Computed values

## SrSO4 [P21/c], at 300 K
r2SCAN meta-GGA results
cubic forces at classical thermal displacements percent of harmonic: 13

## Mg₆SeS₅ [C2/m]
r2SCAN meta-GGA results
density: 2.95 g/cm³
energy above competing phases: 9 meV/atom
cohesive energy: 3.93 eV/atom

## MoSSe/PtTeS heterobilayer
r2SCAN+rVV10 with HSE06 band edges results
remark: this method failed a lab check: barrier for holes
hole barrier from the lower sheet into the upper: -0.739 eV

## Ho₂CsTe₃ [R3m]
r2SCAN meta-GGA results
volume: 35.3 Å³/atom

## Zn₆Ni₆Zr [Immm]
r2SCAN meta-GGA results
nearest neighbours (Ni–Zn): 2.41 Å
nearest neighbours (Ni–Ni): 2.42 Å
nearest neighbours (Zr–Zn): 2.77 Å

## RuWV [P4/nmm]
r2SCAN meta-GGA results
colour CIELAB (L*): 84
colour CIELAB (a*): 1
colour CIELAB (b*): 1
colour CIELAB (C*): 2

## CsTaP₂O₈ [C2/m], free carriers (electrons)
HSE06 with spin–orbit coupling results
highest power factor over relaxation time (300 K): 6.3 ×10¹⁰ W/(m K² s)
highest power factor over relaxation time (600 K): 16 ×10¹⁰ W/(m K² s)
highest power factor over relaxation time (900 K): 22 ×10¹⁰ W/(m K² s)

## BaAgCs₂Cl₅ [Cmc2₁]
r2SCAN with spin–orbit coupling results
valence spin splitting: 23 meV
valence spin splitting coefficient α: 0.31 eV Å
conduction spin splitting: 0.00 meV

## Y4ScS5 [I4/mmm]
r2SCAN meta-GGA results
volume: 20.5 Å³/atom

## Ir(111)/C(001) (diamond structure) interface
r2SCAN+rVV10 results
spacing: 2.00 Å

## manganese(II) chromate [C2/m]
r2SCAN+U results
volume: 13.0 Å³/atom
measured: MnCrO4 (Cmcm): volume = 12.84 Å³/atom (298 K, diffraction)

## CsKSeS [P3m1]
DFT (PBEsol) results
lowest optical phonon at the zone centre (negative if imaginary): 68.52 cm⁻¹
mean electronic relative permittivity: 3.518
long-wavelength refractive index (mean over directions): 1.876